Calculations on a random mixed crystal of ZnSi$_{0.5}$Ge$_{0.5}$P$_2$ (No. 122) with DFT (r2SCAN) yield a volume of 19.4 Å³ per atom.

Calculations on orthorhombic Lu$_2$Se$_2$S (No. 70) with rev-vdW-DF2 yield a volume of 25.6 Å³ per atom.

Calculations on tetragonal ZnSc$_2$SnN$_4$ (No. 82) with MACE-MPA-0 (machine-learned potential) yield a volume of 14.3 Å³ per atom.

Calculations on Na2AgBi (Cmcm) with r2SCAN+rVV10 yield a volume of 26.8 Å³ per atom.

Calculations on ZrNiAl-type LaPtSn with DFT (r2SCAN) yield a volume of 23.9 Å³ per atom. As measured, LaPtSn (Pnma) has a volume of 23.63 Å³/atom (diffraction).

With DFT (r2SCAN), we obtain for HgAg4 (Immm) a volume of 18.2 Å³ per atom.

Calculations on orthorhombic BaPdS$_2$ (No. 63) with r2SCANh yield a volume of 25.8 Å³ per atom.

With DFT-LDA, we obtain for rhombohedral Ag$_3$Cu$_2$NiSn$_2$ (No. 160) (pressure: 4 GPa) a volume of 15.0 Å³ per atom.

Calculations on tetragonal Ti$_4$MoIr$_3$ (No. 123) with DFT (PBEsol) yield a volume of 14.8 Å³ per atom.

With r2SCAN+D4, we obtain for AgSeO₃ (P2₁/m) (biaxial ε∥ = +1.5%, (001) plane) a volume of 12.5 Å³ per atom.

With r2SCAN+U, we obtain for NaV(SO4)F2 (P21/c) a volume of 13.0 Å³ per atom.

Calculations on trigonal lithium hexafluorostannate (Li$_2$SnF$_6$) (No. 162) with PET-MAD-S 1.6 (machine-learned potential) yield a volume of 10.6 Å³ per atom.

With DFT (r2SCAN), we obtain for Sc2Zr3Ni2 (C2/m) a volume of 19.8 Å³ per atom.

With r2SCAN+rVV10, we obtain for monoclinic Rb$_3$BS$_3$ (No. 14) a volume of 29.0 Å³ per atom. Experiment gives Rb3BS3 (P21/c) a volume of 29.69 Å³/atom (diffraction).

With DFT (r2SCAN), we obtain for orthorhombic Fe$_2$Rh$_3$Al (No. 65) a volume of 13.3 Å³ per atom.

Calculations on kagome Fe$_3$Sn$_2$ with r2SCAN0 yield a volume of 17.4 Å³ per atom.

Calculations on CaLaAg2 (Fm-3m) with TPSS yield a volume of 26.2 Å³ per atom.

Calculations on monoclinic Ca$_2$Mn$_3$O$_8$ (No. 12) with r2SCAN+U yield a volume of 11.5 Å³ per atom. As measured, Ca2Mn3O8 (C2/m) has a volume of 11.53 Å³/atom (diffraction).

With AM05, we obtain for orthorhombic Pt$_2$CuIn (No. 47) a volume of 15.0 Å³ per atom.

Calculations on brannerite-type magnesium metavanadate (No. 12) with PBE+U (remark: it relaxed far from the starting structure) yield a volume of 13.8 Å³ per atom. In experiments on MgV2O6 (C2/m), the volume is 11.28 Å³/atom (diffraction).

With DFT (r2SCAN), we obtain for tetragonal YUPt$_6$ (No. 123) a volume of 17.5 Å³ per atom.

Calculations on SnSe (I4/mmm) (at 2 GPa) with rVV10 yield a volume of 28.3 Å³ per atom. In experiments on SnSe (Fm-3m) at ambient pressure, the volume is 27.27 Å³/atom (diffraction).

Calculations on tetragonal Zr$_2$TaC$_3$ (No. 139) with DFT (r2SCAN) yield a volume of 12.3 Å³ per atom.

Calculations on orthorhombic ThScNi (No. 46) with DFT (r2SCAN) yield a volume of 21.5 Å³ per atom.